Computed values

AlB2-type vanadium diboride | TASK | DOS near EF (about ±0.4 eV) 0.344 states/eV per atom
VWPt6 (#187) | HSE06 | softest optical mode frequency at q = 0 (negative if unstable) 57.79 cm-1
Ba(BF4)2 (C2/m), B vacancy, in the growth that favours it most | r2SCAN with HSE06 band edges | formation energy (EF = Eg/2) 1.01 eV
Li2Mn3RhO8 (#12) | HSE06 | size of the largest magnetic moment inside any manganese atomic sphere 3.34 Bohr magnetons
Co3Al2Si3O12 garnet | LDA | Co spin moment 2.49 Bohr magnetons
Ni3CuZn2 (#123) | r2SCAN | volume-normalised absorption cross-section of a small spherical particle in water over 400–700 nm 25 μm²/μm³ | volume-normalised absorption cross-section of a small spherical particle in water over 700–1350 nm 4.4 μm²/μm³
CsVO3 (Pbcm) | r2SCAN | volume 19.4 A^3/atom; vs lab value: volume = 19.11 Å³/atom (diffraction)
CsMnGa2(PO4)3·2H2O (#15) | r2SCAN + SOC | spin magnetization 0.20 T
BaSi4O9 (P-6c2), Cl on O's site, site 12l at 0.11 0.44 0.11 | DD-RSH-CAM | transition level (−1/+1) above Ev 6.40 eV | transition level (−1/+1) below Ec 2.10 eV
Ba4ZrTi3O12 (#107) | r2SCAN | formation energy relative to the convex hull 7 meV per atom | cohesive energy Ec 6.55 eV/atom | mass per unit volume 6.06 g/cm^3
Na3GeTe3 (#14) | HSE06 | calculated band-gap energy 2.06 eV
LiAlSeS (#9) | HSE06 | calculated minimum direct band gap 4.17 eV | calculated energy gap including spin-orbit interaction 4.15 eV